Calculations on C2H8Hg3NSb3Se8 in Aem2 with r²SCAN+rVV10 yield a formation energy of -0.2 eV per atom. With WC, we obtain for Lu3CuO6 in P-1 (remark: doubtful: it includes the strain energy of another functional's geometry) a formation energy of -2.9 eV per atom. Calculations on RuAl7 in P4/mmm with PET-OMAD-S (machine-learned potential) yield a formation energy of -0.2 eV per atom. With r²SCAN, we obtain for LaMoN3 in Pna21 a formation energy of -1.0 eV per atom. Calculations on TaAuPtPd in I-4m2 with optPBE-vdW yield a formation energy of -0.4 eV per atom. With r²SCAN, we obtain for KScGe2O6 in C2/c a formation energy of -2.4 eV per atom. With BLYP, we obtain for Ta2AlC MAX phase a formation energy of -0.5 eV per atom. Calculations on AgAlZrTe4 in I-4 with HSE06 (remark: doubtful: it includes the strain energy of another functional's geometry) yield a formation energy of -0.6 eV per atom. With r²SCAN+rVV10, we obtain for GaSb in R-3m a formation energy of 0.1 eV per atom. In experiments on GaSb (F-43m), the formation enthalpy is -9.9 kcal/mol (298 K). With r²SCAN+U, we obtain for Mg14ZnNiO16 in P4/mmm a formation energy of -2.8 eV per atom. With r²SCAN, we obtain for B2 MnHg a formation energy of 0.0 eV per atom. As measured, MnHg (Pm-3m) has a formation enthalpy of -0.0217 eV/atom. Calculations on Sr2IrCd2 in C2/m with PBEsol+SOC (remark: doubtful: it includes the strain energy of another functional's geometry) yield a formation energy of -0.2 eV per atom. With r²SCAN, we obtain for Nb2Rh3Pd3 in Pmmm a formation energy of -0.5 eV per atom. With r²SCAN+rVV10, we obtain for CsNaSn in P-3m1 a formation energy of -0.2 eV per atom. Calculations on V2RhIr in P4/mmm with r²SCAN yield a formation energy of -0.5 eV per atom. Calculations on orthorhombic perovskite NaMgH3 with r²SCAN yield a formation energy of -0.3 eV per atom. Experimentally, it has a formation enthalpy of -145 kJ/mol (from hydrogen's equilibrium pressures). Calculations on AmV2(P2O7)2 in P-1 with r²SCAN+U yield a formation energy of -2.7 eV per atom. Calculations on TaPt5 in C2/m with r²SCAN yield a formation energy of -0.6 eV per atom. With GGA-PBEsol, we obtain for CaY3In8 in R3m a formation energy of -0.4 eV per atom. With r²SCAN+rVV10, we obtain for CuZnTe2 in I-42d a formation energy of -0.2 eV per atom. Calculations on Cd3Zn2Sn in P4/mmm with r²SCAN yield a formation energy of 0.1 eV per atom. With r²SCAN, we obtain for ScRu2Sb in Fm-3m a formation energy of -0.7 eV per atom. Calculations on Sr2ZnO2Br2 in C2/m with r²SCAN yield a formation energy of -2.4 eV per atom. Calculations on Ag3(AsF6)F2 in C222 with r²SCAN+rVV10 yield a formation energy of -1.7 eV per atom. With r²SCAN+rVV10, we obtain for CaAg2HgBr6 in R3 a formation energy of -1.0 eV per atom. With GGA-PBEsol, we obtain for CaAlAsO in P63mc a formation energy of -1.9 eV per atom. Calculations on La3Cu3Ga8 in Immm with r²SCAN yield a formation energy of -0.5 eV per atom. With r²SCAN, we obtain for Ca3Ag2Si4O14 in C2/c a formation energy of -2.5 eV per atom. With r²SCAN, we obtain for Mg2Cu2Zn in C2/c a formation energy of -0.1 eV per atom. Calculations on Rb2CuP in Cmcm with HSE06 yield a formation energy of -0.3 eV per atom. Calculations on ScSbO4 in P21/c with r²SCAN yield a formation energy of -2.6 eV per atom. Calculations on Y2C in Fd-3m with r²SCAN yield a formation energy of -0.4 eV per atom.